Within r2SCAN+rVV10, CaSb2 (Pnma) is found to have an energy of cohesion of 3.33 eV atom⁻¹, a D(E_F) of 0.17 per eV per atom, a Sommerfeld parameter γ from the bare DOS at E_F of 1.20 mJ/(mol K²), a mass density of 5.43 g/cm³ and a ΔE_f with SOC of -0.729 eV atom⁻¹. When CaSb2 (P21/m) is measured, the Sommerfeld coefficient is 1.779 mJ/(mol K²) (from 0.55 to 4 K, by heat capacity, on a single crystal).
In5Al (I4/mcm, tetragonal) was studied in DFT-r2SCAN, where its energy of cohesion equals 2.54 eV atom⁻¹, its D(E_F) equals 0.44 per eV per atom, its Sommerfeld parameter γ from the bare DOS at E_F equals 6.24 mJ/(mol K²) and its mass density equals 6.52 g/cm³.
BiNpN (P4/nmm) was studied in DFT-r2SCAN, where its energy of cohesion equals 4.90 eV atom⁻¹, its D(E_F) equals 0.55 per eV per atom, its Sommerfeld parameter γ from the bare DOS at E_F equals 3.90 mJ/(mol K²) and its mass density equals 11.6 g/cm³.
Within DFT-r2SCAN, Cr6CoRh5 (Immm) is found to have an energy of cohesion of 4.48 eV atom⁻¹, a D(E_F) of 1.07 per eV per atom, a Sommerfeld parameter γ from the bare DOS at E_F of 30.1 mJ/(mol K²) and a mass density of 9.18 g/cm³.
Within r2SCAN+rVV10, La3Pt3Bi4 (I-43d, cubic) is found to have an energy of cohesion of 5.15 eV atom⁻¹, a D(E_F) of 0.76 per eV per atom, a Sommerfeld parameter γ from the bare DOS at E_F of 18.0 mJ/(mol K²), a mass density of 11.6 g/cm³ and a ΔE_f with SOC of -0.996 eV atom⁻¹.
Within DFT-r2SCAN, MgIn8Ga2 (Cmmm, orthorhombic) is found to have an energy of cohesion of 2.38 eV atom⁻¹, a D(E_F) of 0.47 per eV per atom, a Sommerfeld parameter γ from the bare DOS at E_F of 12.1 mJ/(mol K²) and a mass density of 6.58 g/cm³.
Ce3SiCl3 (Pm-3m) was studied in r2SCAN+rVV10, where its energy of cohesion equals 4.96 eV atom⁻¹, its D(E_F) equals 0.52 per eV per atom, its Sommerfeld parameter γ from the bare DOS at E_F equals 8.61 mJ/(mol K²) and its mass density equals 4.62 g/cm³.
Within r2SCAN+rVV10, BaMgBiSb (I4/mmm) is found to have an energy of cohesion of 3.26 eV atom⁻¹, a Sommerfeld parameter γ from the bare DOS at E_F of 1.48 mJ/(mol K²), a mass density of 6.18 g/cm³ and a ΔE_f with SOC of -0.920 eV atom⁻¹.
Ti2MoMn3 (P4/mmm, tetragonal) was studied in DFT-r2SCAN, where its energy of cohesion equals 4.16 eV atom⁻¹, its D(E_F) equals 0.41 per eV per atom, its Sommerfeld parameter γ from the bare DOS at E_F equals 5.82 mJ/(mol K²) and its mass density equals 7.51 g/cm³.
TiW2Mn (P4/nmm, tetragonal) was studied in DFT-r2SCAN, where its energy of cohesion equals 5.97 eV atom⁻¹, its D(E_F) equals 0.52 per eV per atom, its Sommerfeld parameter γ from the bare DOS at E_F equals 4.88 mJ/(mol K²), its mass density equals 13.44 g/cm³ and its ΔE_f with SOC equals 0.000 eV atom⁻¹.
MgNiIrGa (F-43m, cubic) was studied in DFT-r2SCAN, where its energy of cohesion equals 4.50 eV atom⁻¹, its D(E_F) equals 0.32 per eV per atom, its Sommerfeld parameter γ from the bare DOS at E_F equals 3.00 mJ/(mol K²), its mass density equals 10.65 g/cm³ and its ΔE_f with SOC equals -0.403 eV atom⁻¹.
CePd2Al3 (P6/mmm, hexagonal) was studied in DFT-r2SCAN, where its energy of cohesion equals 4.69 eV atom⁻¹, its D(E_F) equals 0.59 per eV per atom, its Sommerfeld parameter γ from the bare DOS at E_F equals 8.28 mJ/(mol K²) and its mass density equals 6.63 g/cm³. Measurements on it find a Sommerfeld coefficient of 379.8 mJ/(mol K²).
Within DFT-r2SCAN, HfCrSi (P-62m, hexagonal) is found to have an energy of cohesion of 5.43 eV atom⁻¹, a D(E_F) of 0.33 per eV per atom, a Sommerfeld parameter γ from the bare DOS at E_F of 2.37 mJ/(mol K²), a mass density of 9.19 g/cm³ and a ΔE_f with SOC of -0.588 eV atom⁻¹.
Within DFT-r2SCAN, Ce2C3 (I-43d) is found to have an energy of cohesion of 6.53 eV atom⁻¹, a D(E_F) of 0.70 per eV per atom, a Sommerfeld parameter γ from the bare DOS at E_F of 8.25 mJ/(mol K²) and a mass density of 7.08 g/cm³. Experimentally, it has a density of 6.9 g/cm³ (cubic, 298 K).
Nb6Mn5Fe (Immm, orthorhombic) was studied in DFT-r2SCAN, where its energy of cohesion equals 4.91 eV atom⁻¹, its D(E_F) equals 0.43 per eV per atom, its Sommerfeld parameter γ from the bare DOS at E_F equals 12.4 mJ/(mol K²) and its mass density equals 8.62 g/cm³.
La2Sb2TeS (P4mm) was studied in r2SCAN+rVV10, where its energy of cohesion equals 4.89 eV atom⁻¹, its D(E_F) equals 0.09 per eV per atom, its Sommerfeld parameter γ from the bare DOS at E_F equals 1.26 mJ/(mol K²) and its mass density equals 6.53 g/cm³.
As3P (Pmm2, orthorhombic) was studied in DFT-r2SCAN, where its energy of cohesion equals 2.92 eV atom⁻¹, its D(E_F) equals 0.06 per eV per atom, its Sommerfeld parameter γ from the bare DOS at E_F equals 0.60 mJ/(mol K²) and its mass density equals 5.09 g/cm³.
CaIn15Sn4 (P4/mmm, tetragonal) was studied in DFT-r2SCAN, where its energy of cohesion equals 2.58 eV atom⁻¹, its D(E_F) equals 0.44 per eV per atom, its Sommerfeld parameter γ from the bare DOS at E_F equals 21.0 mJ/(mol K²), its mass density equals 6.98 g/cm³ and its ΔE_f with SOC equals -0.028 eV atom⁻¹.
Within DFT-r2SCAN, CrCoPt2 (P4/mmm) is found to have an energy of cohesion of 5.17 eV atom⁻¹, a D(E_F) of 0.59 per eV per atom, a Sommerfeld parameter γ from the bare DOS at E_F of 5.56 mJ/(mol K²), a mass density of 14.92 g/cm³ and a ΔE_f with SOC of -0.267 eV atom⁻¹.
Ba2AuSnSe5 (Cmc21, orthorhombic) was studied in r2SCAN+rVV10, where its energy of cohesion equals 3.99 eV atom⁻¹, its D(E_F) equals 0.22 per eV per atom, its Sommerfeld parameter γ from the bare DOS at E_F equals 4.59 mJ/(mol K²), its mass density equals 6.39 g/cm³ and its ΔE_f with SOC equals -1.186 eV atom⁻¹.
Within DFT-r2SCAN, Ba5Ca (C2/m) is found to have an energy of cohesion of 2.05 eV atom⁻¹, a D(E_F) of 0.69 per eV per atom, a Sommerfeld parameter γ from the bare DOS at E_F of 9.78 mJ/(mol K²) and a mass density of 3.18 g/cm³.
V2Al3 (P4/m, tetragonal) was studied in DFT-r2SCAN, where its energy of cohesion equals 4.29 eV atom⁻¹, its D(E_F) equals 0.65 per eV per atom, its Sommerfeld parameter γ from the bare DOS at E_F equals 7.70 mJ/(mol K²) and its mass density equals 4.26 g/cm³.
Within r2SCAN+rVV10, HI2 (C2/m, monoclinic) is found to have an energy of cohesion of 1.67 eV atom⁻¹, a D(E_F) of 0.17 per eV per atom, a Sommerfeld parameter γ from the bare DOS at E_F of 1.17 mJ/(mol K²), a mass density of 3.85 g/cm³ and a ΔE_f with SOC of 0.077 eV atom⁻¹.
Mn4ZnGa3 (Pmmm, orthorhombic) was studied in DFT-r2SCAN, where its energy of cohesion equals 3.06 eV atom⁻¹, its D(E_F) equals 0.52 per eV per atom, its Sommerfeld parameter γ from the bare DOS at E_F equals 9.84 mJ/(mol K²) and its mass density equals 7.24 g/cm³.